First-principles data

| formula | space group | case | theory | result | experimental value |
|---|---|---|---|---|---|
| Ba2PBr | R-3m | - | r2SCAN+rVV10 | calculated least direct gap 1.40 eV | - |
| cubic RhPS | P213, No. 198 | - | r²SCAN | electronic permittivity by r2SCAN 15.49 | - |
| NbS2 (niobium(IV) sulfide) | - | ultrathin sheet | GGA-PBE | density of states within about 0.2 eV of the Fermi level 0.891 states/eV per atom | - |
| K2NiF4-type NiLa2O4 | - | - | r²SCAN | largest atomic moment 1.50 μB; magnetisation 0.00 T; lead of parallel spins over the best other order -208 meV per magnetic atom | NiLa2O4 (P42/ncm): ordered moment = 1.7 μB (for Ni, roughly) |